Simulation summary

Formula, Symmetry, Functional, Shear modulus (isotropic average) [GPa], Isotropic Young's modulus [GPa], ν (polycrystalline), c11 [GPa], c12 [GPa], c13 [GPa], expt.
hexagonal SnMn₃, P6₃/mmc, PBEsol, 65.3, 173, 0.327, 293, 120, 89.8, "C13 = 18.1 GPa (hexagonal kagome, antiferromagnetic, single crystal, 300 K, resonant ultrasound spectroscopy)"
tetragonal Mn₃O₄, I4₁/amd, SCAN, 49.1, 133, 0.350, 277, 94.1, 110, -
matlockite-type BaClF, -, revPBE, 15.5, 40.4, 0.305, 58.8, 18.9, 27.1, "C11 = 71.9 GPa (sound velocities), C12 = 28.2 GPa (sound velocities), C13 = 31.9 GPa (sound velocities)"
bcc Fe, Im-3m, vdW-DF2, 63.2, 168, 0.327, 230, 127, 127, "shear modulus = 82 GPa (α bcc), Young's modulus = 197 GPa (refined iron), Poisson's ratio = 0.29 (Armco iron), C11 = 233.1 GPa (α, single crystal, 300 K, adiabatic), C12 = 140 GPa (α, 298 K)"
layered perovskite RuSr₂O₄, -, r2SCANh, 77.6, 198, 0.276, 310, 77.0, 73.2, "shear modulus = 66.79 GPa (single crystal, 295 K), C11 = 232 GPa (single crystal, 300 K, resonant ultrasound spectroscopy), C12 = 106 GPa (single crystal, 300 K, resonant ultrasound spectroscopy), C13 = 71 GPa (300 K, resonant ultrasound spectroscopy)"
bixbyite In₂O₃, -, HSE06+D3, 67.9, 181, 0.333, 269, 137, 137, "In2O3 (phase not stated): Young's modulus = 160.03 GPa (film, 298 K, crystallised by plasma bombardment at -800 V bias, on glass, 30 nm indentation depth, nanoindentation)"
half-Heusler FeNbSb, -, PBE+U, 82.2, 212, 0.290, 316, 94.7, 94.7, -
monoclinic NbSe₃, P2₁/m, BEEF-vdW, 16.0, 39.2, 0.227, 20.3, 6.6, 11.9, "Young's modulus = 250 GPa (298 K, along chain axis, vibrating reed)"
Mn3Al2Si3O12, Ia-3d, PBEsol, 83.3, 215, 0.288, 286, 110, 110, "shear modulus = 96.3 GPa (Brillouin scattering), Poisson's ratio = 0.274 (garnet, 298 K, Hill average from single-crystal constants, resonance), C11 = 309.5 GPa (spessartite, garnet, single crystal, 298 K, 95 mol% spessartite), C12 = 114 GPa (295 K, Brillouin scattering)"
hexagonal Ti₂CS, P6₃/mmc, AM05, 146, 351, 0.202, 357, 105, 115, "shear modulus = 128 GPa (hexagonal MAX phase, polycrystal, 298 K, sound velocities), Young's modulus = 290 GPa (hexagonal 211 MAX phase, ceramic, 300 K, ultrasonic echo-pulse), Poisson's ratio = 0.16 (ultrasonic pulse-echo sound velocities)"
modified-fluorite RuO₂, -, LAK, 141, 358, 0.269, 410, 182, 182, -
monazite-type CrPbO₄, -, r2SCAN+rVV10, 23.8, 62.9, 0.318, 127, 28.3, 36.8, -
hexagonal CrH, P63/mmc, r2SCANh, 78.8, 188, 0.191, 221, 52.5, 49.1, -
cubic Ni₃Si, Pm3̄m, vdW-DF3-opt2, 106, 275, 0.295, 324, 173, 173, Young's modulus = 139.3 GPa
Sr, Fm-3m, MS2, 6.50, 16.6, 0.277, 16.1, 10.6, 10.6, "shear modulus = 6.03 GPa, Young's modulus = 15.7 GPa (fcc, 300 K, annealed), Poisson's ratio = 0.28 (α (A1), 298 K), C11 = 14.7 GPa (single crystal, 298 K), C12 = 12.04 GPa (from measured phonon spectra)"
O'3-NaNiO2, C2/m, HSE06+D3, 92.5, 228, 0.232, 244, 77.9, 66.0, -